Calculated properties

1. LiLaSb2 [P4/nmm]: r2SCAN+rVV10 magnetic moment 0.00 μB per atom
2. Cd2MgZnO4 [No. 115], (1,1) superlattice: BLYP hole eff. mass (directional harmonic avg.) 0.436 mₑ
3. Lu2YO3F3 [No. 164]: r2SCAN ρ_calc 7.95 g cm⁻³, energy relative to competing phases 14 meV/atom, cohesive energy per atom 6.82 eV/atom
4. YScInN3 [I4mm]: r2SCAN hole eff. mass (directional harmonic avg.) 0.403 mₑ
5. diamond cubic Si [Fd-3m], at 2 GPa: PBE shear modulus (VRH average) 63.47 GPa, VRH Young's modulus 156.4 GPa, elastic stiffness constant C11 161.8 GPa, elastic stiffness constant C12 65.26 GPa, elastic stiffness constant C44 76.23 GPa [experimental value: Si (Fd-3m) at ambient pressure: shear modulus 68.1 GPa (Voigt average of single-crystal constants), Young's modulus 160 GPa (298 K); Si (cubic, Fd-3m) at ambient pressure: C44 79.56 GPa (single crystal); Si (diamond, Fd-3m) at ambient pressure: C11 167.5 GPa, C12 63.9 GPa (single crystal, pure)]
6. ordered Mg0.5Zn0.5O [No. 187]: HSE06 computed band-gap energy 2.98 eV [experimental value: Mg0.5Zn0.5O (alloy): band gap 4.5 eV (film)]
7. CsCl-type LiPd: linear response in PBEsol electron-phonon coupling constant λ 0.14
8. ZrTaNb2N4 [No. 187]: r2SCAN elastic stiffness constant C33 644.4 GPa, elastic stiffness constant C44 175.3 GPa, ν_VRH 0.244, aggregate compressional wave velocity VP 7.700 km/s, isotropic aggregate VS 4.480 km/s, ΘD (elastic) 666.7 K
9. LaCu3Ni4O12 [No. 204], transition: Curie: r2SCAN linear response mean-field TC from linear-response exchange parameters 641 K, Curie-Weiss temperature from linear response 641 K, magnon band width W_mag (linear-response method) 737 meV
10. Ti2MoRu [No. 123]: PBEsol wavenumber of the lowest-lying optical phonon at the Brillouin zone centre (negative if imaginary) 146.4 cm⁻¹, phonon-limited basal-plane resistivity at room temperature 9.231 μΩ cm, c-axis ρe-ph at room temperature 10.73 μΩ cm, EPC constant λ 0.411, electronic mean free path at room temperature 7.872 nm
11. CoIr2Pd2 [No. 164]: r2SCAN max. atomic moment 2.20 μ_B, Js 0.50 T, modulus of the electron spin polarization P(EF) 25 %, energy of the lowest non-ferromagnetic order relative to the ferromagnetic state 5.5 meV per magnetic atom
12. FeNbSe2 [No. 156], double counting: fixed, kelvin: 600: PBEsol+DMFT at 600 K with a fixed double counting, paramagnetic DMFT-calculated electronic gap of the paramagnet 0.0 eV, DMFT mass renormalization 1.9, DMFT-calculated electronic heat capacity coefficient per f.u. 14.4 mJ/(mol K²), largest persistent on-site moment along one axis in the paramagnetic DMFT solution 0.7 μ_B, largest unscreened (instantaneous) local moment along one axis within DMFT 1.85 μ_B
13. Ag2Fe4Se2S5 [No. 5]: r2SCAN average volume per atom 21.9 Å^3/atom
14. A15 V3Sn [No. 223]: LAK mean density of states in a window of roughly ±0.2 eV centred on EF 1.155 states/eV per atom
15. CaPbF4 [No. 141]: r2SCAN+rVV10 ρ_calc 5.92 g cm⁻³, energy relative to competing phases 25 meV/atom, cohesive energy per atom 4.89 eV/atom
16. Tl3CuF6 [No. 12]: r2SCAN max. atomic moment 1.11 μ_B, Js 0.00 T, energy of the lowest non-ferromagnetic order relative to the ferromagnetic state -45 meV per magnetic atom
17. ordered Ba0.5Sr0.5 [No. 123]: r2SCAN ρ_calc 3.014 g cm⁻³, ⟨dNN⟩ 4.434 Å, average nearest-neighbor distance around Sr (CN = 12) 4.442 Å, average nearest-neighbor distance around Ba (CN = 12) 4.442 Å
18. BaPb2As2 [No. 164]: PET-OMAD-S (machine-learned potential) formation enthalpy -0.41 eV/atom
19. RhPtCu2 [No. 123]: r2SCAN formation enthalpy 0.01 eV/atom
20. KYS2 [No. 166]: GLLB-SC computed band-gap energy 4.43 eV [experimental value: KYS2 (R-3m): band gap 4.01 eV (doped, band edge in photoluminescence excitation)]
21. HfTiVN3 [No. 156]: r2SCAN average volume per atom 10.0 Å^3/atom
22. GaBNP [No. 156], biaxially strained by +1.5% in the (0001) plane: PBEsol lattice strain perpendicular to the (0001) planes -0.325 %
23. Li6ZnTe4 [No. 186]: r2SCAN+rVV10 shear modulus G 5.4 GPa, elastic modulus (E) 15 GPa
24. MgPd6PbB [No. 216]: a learned potential, quasi-harmonic to first order, on a structure that the potential relaxed and DFT didn't direction-averaged linear CTE at room temperature (MLIP) 11.6 ppm/K, mean linear thermal expansion coefficient from 300 to 1000 K predicted by a machine-learning potential 12.2 ppm/K, Grüneisen parameter γ at room temperature (MLIP) 2.14, thermal pressure coefficient at room temperature from a machine-learning potential 5.48 MPa/K, a-axis CTE at room temperature (MLIP) 11.6 ppm/K, MLIP-predicted axial thermal expansion coefficient αb at room temperature 11.6 ppm/K
25. L12 CuAu3: PET-OMAD-S (machine-learned potential) (remark: without LO-TO splitting) highest phonon wavenumber at q = 0 (without LO–TO splitting) 163 cm⁻¹
26. LiScAl6 [No. 225]: optB88-vdW mean density of states in a window of roughly ±0.4 eV centred on EF 0.348 states/eV per atom, max. Γ phonon freq. (computed cell) 351.1 cm⁻¹, ΔE_mix vs. Pm-3m ScAl3 and Pm-3m LiAl3 6.535 meV/atom
27. ordered Sc0.5In0.5N [No. 166]: PBEsol formation enthalpy -0.95 eV/atom
28. Ho3Mg3RhGa2 [No. 189]: r2SCAN ρ_calc 6.94 g cm⁻³, energy relative to competing phases 28 meV/atom, DOS(EF) 0.70 per eV per atom
29. 6H-SiC [No. 186], biaxially strained by +1.6% in the (11-20) plane: PBE computed Eg^dir 3.029 eV [experimental value: unstrained SiC (cubic, F-43m): smallest direct gap 6.0 eV (300 K)]
30. Cu3Mn2O3F3 [No. 1]: r2SCAN computed band-gap energy 0.00 eV
31. MoOCl4 [No. 2]: r2SCAN+rVV10 magnetic moment 0.00 μB per atom
32. rock-salt AgBr [Fm-3m]: r2SCAN ρ_calc 6.44 g cm⁻³, energy relative to competing phases -54 meV/atom, cohesive energy per atom 2.56 eV/atom [experimental value: density 6.47 g/cm³ (face centered cubic), cohesive energy 477 kJ/mol (heats of formation)]